First-principles data

* monoclinic AgMnBr₃ [#12]: DFT (r2SCAN) max. atomic spin moment m_s 4.499 Bohr magnetons
* Ba2La2CoTe2O12 [R-3]: r2SCAN+rVV10 max. atomic spin moment m_s 2.634 Bohr magnetons [lab value: ordered moment 0.63 μB (for Co, 1.6 K, powder neutron diffraction)]
* cubic Ca₂ZrMnO₆ [#225], at the lattice parameters of Sr₂ZrMnO₆: PBEsol+U max. atomic spin moment m_s 2.971 Bohr magnetons
* trigonal ordered Hf₀.₅Ti₀.₅Br₃ [#162]: MGGAC (remark: doubtful: the k-mesh, or the interpolation on it, may be too coarse) max. atomic spin moment m_s 0.677 Bohr magnetons
* trigonal FePbTeO₆ [#149]: hybrid DFT (HSE06) max. atomic spin moment m_s 1.944 Bohr magnetons
* LaMnSbO6 [P312], +1% biaxial strain in the (0001) plane: hybrid DFT (HSE06) max. atomic spin moment m_s 2.783 Bohr magnetons
* monoclinic RbTiSe₂ [#15]: DFT (r2SCAN) max. atomic spin moment m_s 0.860 Bohr magnetons
* hexagonal thallium cobalt trichloride [#194], FM configuration: DFT (LDA) max. atomic spin moment m_s 2.316 Bohr magnetons
* RbGdTe4 [P4/nbm]: HSEsol max. atomic spin moment m_s 7.098 Bohr magnetons
* tetragonal Fe₃CoCr₈O₁₆ [#115]: PBE+U max. atomic spin moment m_s 3.700 Bohr magnetons
* monoclinic CrMn₂I₆ [#12], -0.5% isotropic strain within the (001) plane: hybrid DFT (HSE06) max. atomic spin moment m_s 4.540 Bohr magnetons
* rhombohedral CsTmS₂(112̄0) surface [#166], 4.0 Å thin film: DFT (PBEsol) max. atomic spin moment m_s 1.675 Bohr magnetons
* cubic NbRhSb(110) surface [#216], 4.3 Å thin film: DFT (r2SCAN) (remark: doubtful) max. atomic spin moment m_s 0.617 Bohr magnetons
* monoclinic cupric molybdate [#15]: DFT (r2SCAN) max. atomic spin moment m_s 0.650 Bohr magnetons
* tetragonal MnOF [#92]: hybrid DFT (HSE06) (remark: not the ground state) max. atomic spin moment m_s 3.553 Bohr magnetons
* monoclinic Mg₃CdSn₂O₈ [#12], Nb at the Sn position (Nb_Sn), 1 out of 4: DFT (r2SCAN) (remark: doubtful: differences from other cells or methods may come from unequal k-meshes, smearings or other settings) max. atomic spin moment m_s 0.528 Bohr magnetons